Computed values

Crystal	Space group	Functional	Remark	Bulk modulus K [GPa]	measured
VFe$_7$Co$_4$	Immm, orthorhombic	r2SCAN	-	189	-
BaRh$_2$Cu	R$\bar{3}$m, rhombohedral	r2SCAN	-	82	-
SrMg$_4$Au	Pmma, orthorhombic	r2SCAN	-	39	-
ZrTaGaC	P$\bar{3}$m1, trigonal	PBEsol	-	169	-
ScCoPt$_2$	I4/mmm, tetragonal	r2SCAN	-	180	-
TaNb$_2$W$_3$	Amm2, orthorhombic	PBEsol	-	253	-
ScHBrI	R3m, rhombohedral	HSE06+D3(BJ)	-	37	-
YNi$_2$B$_2$C	I4/mmm, tetragonal	r²SCAN, Reuss's bound at 300 K	-	186	bulk modulus 201.6 GPa (single crystal, 77 K, from ultrasonic single-crystal elastic constants)
HfNbCSb	P6$_3$mc, hexagonal	PBEsol	-	170	-
AuPdCuSn	I-4m2	PBEsol	-	149	-
ScPtSn	P6$_3$mc, hexagonal	MACE-MPA-0 (machine-learned potential)	-	90	-
Ag2ZnI4	Aem2	GFN1-xTB (tight binding)	-	14	-
MnRh2S4	Fd-3m	r2SCAN	-	104	-
C$_{24}$H$_{16}$Cd$_2$N$_{14}$O$_6$	P$\bar{1}$, triclinic	r²SCAN+rVV10	-	16	-
ordered In$_{0.4}$Ga$_{0.2}$Al$_{0.4}$P	I$\bar{4}$m2, tetragonal	PBEsol	-	78	-
C$_6$H$_{10}$CoN$_2$O$_8$	C2/c, monoclinic	r²SCAN+U+rVV10	-	33	-
La$_2$ScNi$_9$	R$\bar{3}$m, rhombohedral	r2SCAN	-	131	-
RuPdGa$_2$	P4/mmm, tetragonal	r2SCAN	-	195	-
Au$_2$Ga$_2$Sn	P6$_3$/mmc, hexagonal	r2SCAN	-	88	-
calcite CaCO$_3$	-	AM05	-	76	bulk modulus 69 GPa (calcite, 298 K)
Fe(NH$_3$)$_2$PO$_4$	P2$_1$/c, monoclinic	r²SCAN+U	-	58	-
rock-salt HfC	Fm-3m	optB86b-vdW	-	249	bulk modulus 243 GPa (rock salt, single crystal, from measured single-crystal elastic constants)
ordered InTe$_{0.75}$S$_{0.25}$	Pm, monoclinic	r2SCAN	doubtful: it relaxed to a cell whose proportions differ from the given one's by over 8%	21	-
rock salt NaBr	-	rVV10	-	24	bulk modulus 22.6 GPa (4.2 K)
CuCl-IV	-	r2SCAN	-	66	CuCl (F-43m): bulk modulus 38.1 GPa (powder, high-pressure neutron diffraction)
Hf4AgZn	P4/mmm	r2SCAN	-	119	-
Nb$_2$Fe	Pmmm, orthorhombic	r2SCAN	-	168	-
CrRuF$_8$	P$\bar{1}$, triclinic	r²SCAN+U+rVV10	-	30	-
Cu2TeS3	Cc	r2SCAN	-	55	-
Ta2MoO6	P42/mnm	PBEsol	-	257	-
LaHI$_2$	R3m, rhombohedral	PET-MAD-S 1.6+D3(BJ) (machine-learned potential)	-	21	-
Zn6InGa2	P4/mmm	r2SCAN	-	69	-